Calculated properties

Task: estimate the HSE06 hybrid DFT result for Hf2OSeS2 (space group Pmm2).
Answer: theoretical minimum direct energy gap 1.64 eV

Q: What does HSE06 hybrid DFT give for SnGeF₄ (space group P2/c)?
A: The theoretical minimum direct energy gap is 4.67 eV.

Q: What does HSE06 hybrid DFT give for AgSbCl₆ (space group R-3)?
A: The theoretical minimum direct energy gap is 2.22 eV.

Q: What does HSE06 hybrid DFT give for BiAsSe₃ (space group R3m)?
A: The theoretical minimum direct energy gap is 0.77 eV.

Q: What does HSE06 hybrid DFT give for silver bismuth disulfide (space group Fd-3m)?
A: The theoretical minimum direct energy gap is 2.30 eV.

In experiments on SrIBr (Pnma), the optical gap is 5.7 eV (78 K).
Task: estimate the HSE06 hybrid DFT result for SrIBr (space group Pbcm).
Answer: theoretical minimum direct energy gap 4.82 eV and theoretical energy gap including spin-orbit interaction 4.56 eV

Q: What does HSE06 hybrid DFT give for Li₂Ba₆Cd₂S₉ (space group P-3m1)?
A: The theoretical minimum direct energy gap is 2.51 eV.

Q: What does DFT (PBE) give for LaCuAsH (space group P3m1)?
A: The theoretical minimum direct energy gap is 0.92 eV.